Computed values

C21H14O5 in No. 2 by r2SCAN+rVV10 → C–H nearest-neighbor distance 1.08 Å, C–O nearest-neighbor distance 1.22 Å, smallest carbon–carbon separation d_min 1.36 Å
Pd2PtSb in F-43m by r2SCAN meta-GGA → Pd 4d partial density of states at the Fermi level per eV per Pd atom 0.33, Pt 5d partial density of states at the Fermi level per eV per Pt atom 0.42, Sb 5s partial density of states at the Fermi level per eV per Sb atom 0.20, Sb 5p partial density of states at the Fermi level per eV per Sb atom 0.41
C16 CuAl2 by r2SCAN+rVV10 → K0 117 GPa [experiment: bulk modulus 113.4 GPa (4.2 K, ultrasonic pulse-echo)]
Cu3 Ni1 Pd2 in No. 123 by r2SCAN meta-GGA → Ni 3d partial density of states at the Fermi level per eV per Ni atom 1.28, Pd 4d partial density of states at the Fermi level per eV per Pd atom 0.22, Cu 3d partial density of states at the Fermi level per eV per Cu atom 0.18
amorphous cobalt-yttrium (75 at.% Co and 25 at.% Y) by r2SCAN meta-GGA (remark: a learned potential made the glass) → constant-volume specific heat (harmonic approximation, 100 K) 0.240 J/g·K, constant-volume specific heat (harmonic approximation, 150 K) 0.301 J/g·K, constant-volume specific heat (harmonic approximation, 200 K) 0.330 J/g·K, constant-volume specific heat (harmonic approximation, 250 K) 0.345 J/g·K, constant-volume specific heat (harmonic approximation, 300 K) 0.354 J/g·K, constant-volume specific heat (harmonic approximation, 400 K) 0.363 J/g·K
Tb2Ti2O5S2 in I4/mmm by r2SCAN meta-GGA → high-frequency relative permittivity 6.19, ionic dielectric constant 29.7, refr. index 2.49, birefringence magnitude 0.027, reflectance R (hν < Eg) 0.182, αe 24.8 Å³ per formula unit
Al3 Fe1 Sn2 Zr3 in No. 189 by r2SCAN meta-GGA → average atomic basin volume of zirconium from Bader analysis 16.3 Å³, average atomic basin volume of iron from Bader analysis 24.2 Å³, average atomic basin volume of aluminum from Bader analysis 11.7 Å³, average atomic basin volume of tin from Bader analysis 31.6 Å³
Al2 Ge2 Sr1 in No. 69 by WC → DOS within ~0.4 eV of EF 0.245 states/eV per atom
F1 In1 Mo2 O7 in No. 13 by r2SCAN meta-GGA → E_hull 0.0 meV/atom, cohesive energy per atom 5.28 eV atom⁻¹, crystal density 4.88 g/cm³
O2 Sc2 Te1 in No. 139 by HSE06 hybrid DFT → calculated minimum vertical gap between the valence and conduction bands 2.49 eV
Ag1 F6 Na1 in No. 148 by r2SCAN meta-GGA → density of states effective mass for electrons 37 m0, electron effective density of states (Nc) at 300 K 5.6e+21 per cm³, gap to the next-higher conduction band 0.01 eV, hole mass 4.6 m0, density-of-states mass md* for holes 16 m0, hole effective density of states (Nv) at 300 K 1.6e+21 per cm³
C14H28Co3N6O20P4 in No. 2 by r2SCAN+rVV10 → elastic constant C11 94.6 GPa, elastic constant C12 19.1 GPa, elastic constant C13 23.0 GPa, elastic constant C22 74.3 GPa, elastic constant C23 10.0 GPa, elastic constant C33 44.6 GPa
Ni4 Pt1 Y1 in No. 65 by r2SCAN meta-GGA → ωp 4.33 eV, root mean square (RMS) electron velocity on the Fermi surface 3.81 ×10⁵ m/s, ρ·λ 11.4 ×10⁻¹⁶ Ω m², min. plasma freq. 4.16 eV, ωp,max 4.63 eV, ρ0λ along the best axis 9.49 ×10⁻¹⁶ Ω m²
amorphous silicon tantalum oxynitride (Si0.6Ta0.4O1.314N0.59) by HSE06 hybrid DFT (remark: a learned potential made the glass) → calculated band gap (tail states included) 2.977 eV
Co1 Sn1 Ti4 in No. 124, In_Sn center, substituted fraction x = 1/4 by DFT-LDA → DOS within ~0.4 eV of EF 1.383 states/eV per atom
Co2 Ir9 Ru1 in No. 123 by r2SCAN+SOC → magneto-crystalline anisotropy energy density K_MCA 0.95 MJ/m³, magnetic anisotropy energy (MAE) 0.49 meV per magnetic atom
F5 Ra1 Y1 in No. 15 by HSE06 hybrid DFT → calculated minimum vertical gap between the valence and conduction bands 9.14 eV, calculated band gap in the presence of spin-orbit coupling 9.04 eV, calculated min. direct gap (incl. SOC) 9.06 eV
Ag3 La1 Zn2 in No. 191, using the LaPt3Zn2 cell parameters by r2SCAN meta-GGA → mean nearest-neighbour (NN) spacing 2.674 Å, average nearest-neighbor distance at the 8-coordinate Ag site 2.680 Å
Ge1 Pt2 Si2 in No. 2 by HSE06 hybrid DFT → DOS within ~0.4 eV of EF 0.252 states/eV per atom
ordered Ba0.5Ca0.5AuAg in No. 164 by DFT-LDA → DOS within ~0.2 eV of EF 0.303 states/eV per atom
Ca1 Ge1 Pd3 in No. 99 by r2SCAN meta-GGA → unit cell dimension a 4.096 Å, c lattice constant 5.528 Å, crystal density 7.734 g/cm³, mean nearest-neighbour (NN) spacing 2.520 Å
Ag1 K2 Sb1 in No. 63 by HSE06 hybrid DFT → calculated bandgap energy 1.7 eV
Bi1 La1 O3 in No. 62 by r2SCAN meta-GGA → Pugh's ductility index (B/G) 2.50, longitudinal wave velocity 4.32 km/s, transverse acoustic velocity 2.21 km/s, average sound speed v_avg 2.47 km/s, Debye temp. 285 K, lower limit of lattice thermal conductivity 0.73 W m⁻¹ K⁻¹
F4 Mn1 Tl2 in No. 139 by r2SCAN+U → ab-plane effective electron mass 0.52 m0, electron mass parallel to the c-axis 0.79 m0